First-principles data

At the PBEsol level, CaO5Ti2 in Pmmn shows a formation enthalpy of -3.18 eV atom⁻¹.

At the r2SCAN+D3(BJ) level, hexagonal C40 titanium disilicide ((10-10)-plane biaxial strain: +2%) shows a V/N of 14.2 Å3/atom. In experiments on unstrained TiSi2 (Fddd), the volume is 14.14 Å³/atom (diffraction).

At the r2SCAN level, CaIrSn5 in P4/mmm shows an electric field gradient Vzz at Ca of 1.32 ×10²¹ V/m², a ηQ(Ca) of 0.00, an abs(CQ) for Ca of 1.31 MHz and a frequency of the uppermost Ca NQR line of 0.280 MHz.

At the PET-OMat-S (machine-learned potential) level, a (010) slab of Co2S2Sc7 in Imm2 (film 20.3 angstroms in thickness) shows a surface energy γ of 1.67 J m-2.

According to r2SCAN, Zr3Mn2Fe in P4/mmm has a DOS at the Fermi level of 0.96 per eV per atom.

At the MACE-MPA-0 (machine-learned potential) level, Cu4S4Zr in I-42m shows a frequency of the lowest Γ-point optical mode (negative values denote imaginary frequencies) of 73.10 cm^-1.

According to r2SCAN, ordered Ba0.25Sr0.75O in Pm-3m (under 6 GPa pressure) has a frequency of the lowest Γ-point optical mode (negative values denote imaginary frequencies) of 75.28 cm^-1, an isotropic average of the lattice thermal conductivity tensor at room temperature of 7.803 W/(m K) and an orientation-averaged phonon thermal conductivity at room temperature for isotopically pure material of 7.825 W/(m K).

At the r2SCAN level, the 119Sn Mössbauer spectrum of Au2Pd3Sn2 in C2/m shows a chemical isomer shift of tin relative to SnO2 or CaSnO3 of 1.81 mm/s, a quadrupole splitting ΔEQ of Sn of -0.69 mm/s, an electric field gradient Vzz at Sn of 8.33 ×10²¹ V/m² and a ηQ(Sn) of 0.10.

According to r2SCAN, Co3FeTa2 in R-3m has an electric field gradient Vzz at Co of -3.73 ×10²¹ V/m², a ηQ(Co) of 0.18, an abs(CQ) for Co of 37.9 MHz and a frequency of the uppermost Co NQR line of 8.09 MHz.

At the r2SCAN level, PdS6Ti3 in R-3 shows a formation enthalpy of -1.38 eV atom⁻¹.

According to Eliashberg theory (on r2SCAN's linear response, with PBEsol's spin-orbit correction), In4S2Te3 in C2/m has a r2SCAN λ⟨ω²⟩ with spin-orbit correction where applied of 85 meV² and an ω_log (r2SCAN, with any SOC correction) of 9.7 meV.

According to r2SCAN, a (110) slab of AsBaCs in F-43m has a surface energy γ of 0.23 J m-2.

At the r2SCAN level, Al3MgPt in P21/m shows a V/N of 17.7 Å3/atom.

According to r2SCAN, tetragonal zircon BiVO4 in I41/amd has an a-axis length of 7.308 angstrom and a c of 6.440 angstrom. Measurements on it find a = 7.303, c = 6.458 Å (dreyerite, zircon type).

At the r2SCAN level, Ca3PtSi3 in C2/m shows a nearest-neighbour Si–Si distance of 2.43 angstrom, a nearest-neighbour bond length d(Pt–Si) of 2.49 angstrom and a nearest-neighbour bond length d(Ca–Si) of 3.02 angstrom.

At the r2SCAN level, the 119Sn Mössbauer spectrum of Ag6LaSn6 in Immm shows an average isomer shift relative to CaSnO3 or SnO2 of 2.39 mm/s.

According to EAM (force field), Ag4Co in Ibam (+1.5% uniaxial strain along [100], other dimensions held) has an E_strained − E_unstrained of 1.347 meV atom⁻¹ and a longitudinal stress in uniaxial tension (+) or compression (−) of 1.706 GPa.

According to r2SCAN, Ge2La3Sn2 in Immm has an imaginary dielectric function ε2 (interband only) at 0.5 eV of 41, an imaginary dielectric function ε2 (interband only) at 0.75 eV of 32, an imaginary dielectric function ε2 (interband only) at 1 eV of 34, an imaginary dielectric function ε2 (interband only) at 1.25 eV of 25, an imaginary dielectric function ε2 (interband only) at 1.5 eV of 19 and an imaginary dielectric function ε2 (interband only) at 2 eV of 13.

According to r2SCAN, B2MnRh5Sc2 in P4/mbm has a shear modulus μ of 95.2 GPa, an elastic modulus of 246 GPa, a Poisson's ratio σ of 0.29, a crystal density of 8.53 g cm⁻³, a bulk modulus B of 199 GPa and a universal anisotropy index A^U of 0.05.

At the r2SCAN+rVV10 level, AgCs2I6Sc in Fm-3m shows an energy separation between the two highest valence bands of 0.00 eV.

At the r2SCAN level, Pd9SbV2 in P4/mmm shows an E_hull of 24 meV atom⁻¹, a cohesive energy per atom of 4.37 eV atom⁻¹, a crystal density of 10.78 g cm⁻³ and a formation energy per atom including spin-orbit coupling of -0.300 eV atom⁻¹.

At the r2SCAN+rVV10 with HSE06 band edges level, an O atom occupying a N lattice site (ON) in C8H8Cu2N8 in P21/c (position 4e, fractional coordinates 0.06, 0.2, 0.72, with the crystal's decomposition phases as atomic reservoirs) shows a defect formation energy at mid-gap of 1.87 eV.

According to r2SCAN and PBEsol, BGd3O3S3 in P-1 has an ε(0) of 16.7.

At the PBEsol+DMFT at 600 K with J = 0.95 eV and a fixed double counting level, Fe3N2S in Imm2 (j: 0.95, double counting: fixed, bands: pbesol, kelvin: 600) shows a magnetic-ion contribution to the states at the poorer edge of the DMFT gap (0 if there is no gap or a wide band sets it) of 0.00 %.